Crystal	Symmetry	System	Functional	Remark	Result	expt.
KCoO2	I-42d	ion: K, by: vacancy, directions: 1	a learned potential (on structures that it relaxed and DFT didn't)	-	migration barrier for K by vacancies along the easiest path, by a learned potential 0.21 eV	-
A15 triniobium tin	Pm-3n	-	DFT-PBEsol	-	density of states within about 0.4 eV of the Fermi level 1.075 states/eV per atom	-
tetragonal Cs1 P2 Pt3 Ru1	P4/nmm	-	DFT (r2SCAN)	-	spin polarisation of the current, negative for the minority spin 0.0 %; lowest plasma frequency of any direction 0.27 eV; highest plasma frequency of any direction 3.81 eV; resistivity times mean free path 26.1 10⁻¹⁶ Ω m²; resistivity times mean free path, along the best axis 17.5 10⁻¹⁶ Ω m²; root-mean-square Fermi velocity 4.65 10⁵ m/s	-
KInIBr3	Cc	-	r2SCAN+rVV10	-	density 3.72 g/cm³; energy above competing phases 20 meV/atom; cohesive energy 2.81 eV/atom	-
monoclinic Mn2 O5 Y2	C2/m	-	r2SCAN+U	-	energy of formation -3.0 eV per atom	-
tetragonal Be1 Li2 Si1 Te4	I-4	-	hybrid DFT (HSE06)	-	calculated least direct gap 2.68 eV	-
trigonal C2 Nb1 Ta2 V1	P3m1	-	MACE-MPA-0 (machine-learned potential)	-	shear modulus (Hill average) 110.5 GPa; Young's modulus (Hill average) 290.4 GPa; elastic constant C11 451.3 GPa; elastic constant C12 165.6 GPa; elastic constant C13 161.9 GPa; elastic constant C33 459.7 GPa	-
tetragonal K1 P3 Si2	P-4m2	-	time-dependent LDA	-	main peak of electron energy loss by TDDFT 17.1 eV	-
tetragonal Al1 Cu1 Ti2	I4/mmm	-	DFT-PBEsol	without LO-TO splitting	top optical phonon 375 cm⁻¹	-
monoclinic Co3 Li2 O6	C2/m	-	r2SCAN+U	-	density 4.94 g/cm³; energy above competing phases 32 meV/atom	-
trigonal Ni5 Si3 Sr2	P-3m1	-	DFT (r2SCAN)	-	net moment 0.0 μB per atom	-
orthorhombic Fe1 Ir6 Mn3	Pmma	-	DFT (r2SCAN)	-	largest atomic moment 3.51 μB; magnetisation 0.00 T; size of the spin polarisation at Fermi level 0.0 %; lead of parallel spins over the best other order -223 meV per magnetic atom	-
cubic Ir1 P1 Sr1	P213	-	hybrid DFT (HSE06)	-	calculated band gap 0.0 eV	-
hexagonal antimony triiodide	P63/mmc	-	HSE06+D3	-	calculated band gap 2.2 eV	SbI3 (R-3): band gap = 2.1 eV (single crystal, 295 K, optical absorption)
cubic actinium dihydride	Fm-3m	-	DFT (r2SCAN)	-	shear modulus 33 GPa; Young's modulus 83 GPa	-
gallium-doped germanium grown at 600 °C with a dopant concentration of 10^20 cm⁻³	-	-	VASP (PBEsol with hybrid band edges)	in holes, at the solubility limit	log10 of the doping limit per cm³ 20.39	-
gallium-doped silicon grown at 1125 °C with a dopant concentration of 10^19.8 cm⁻³	-	-	our DFT code (r2SCAN)	-	log10 of the holes per cm³ 19.80; acceptor level 0.0398 eV; supersaturation -0.307 eV	-
α-stannous oxide	-	-	optB86b-vdW	-	calculated band gap 0.1 eV	band gap = 0.7 eV
zircon-type hafnium orthosilicate	-	at 12 GPa	DFT-PBEsol	-	change in volume -4.579 %	-
orthorhombic strontium disilicide	Pmmn	-	DFT (r2SCAN)	-	energy of formation -0.4 eV per atom	SrSi2 (I41/amd): formation enthalpy = -120.9 kJ/mol (298 K, Knudsen effusion mass spectrometry and weight loss)
cubic Ag7 Li1	Fm-3m	-	DFT (r2SCAN)	-	lowest optical phonon at the zone centre (negative if imaginary) 62.50 cm⁻¹; electron-phonon coupling constant λ 0.175; electrons' mean free path at 300 K 32.01 nm	-
tetragonal Ag1 Au2 Na1	P4/mmm	-	DFT (r2SCAN)	-	volume 18 Å³ per atom	-
cubic GaN, doped with 10^15.7 cm⁻³ Mg, grown at 1400 °C with anion share 1 and 10^−1 bar of hydrogen, annealed at 800 °C	-	-	VASP (PBEsol with hybrid band edges)	hydrogen from H2 or its compound with the anion, whichever gives it the lower chemical potential	acceptor level 0.127 eV	-
tetragonal Al1 Cu1 Hf2	P4/mmm	-	DFT (r2SCAN)	-	elastic constant C13 108.0 GPa; elastic constant C33 167.6 GPa; elastic constant C44 72.79 GPa; Drude plasma energy (mean over directions) 4.203 eV; Drude plasma energy (in the basal plane) 4.551 eV; resistivity times mean free path, ρλ (mean over directions) 12.95 10⁻¹⁶ Ω m²	-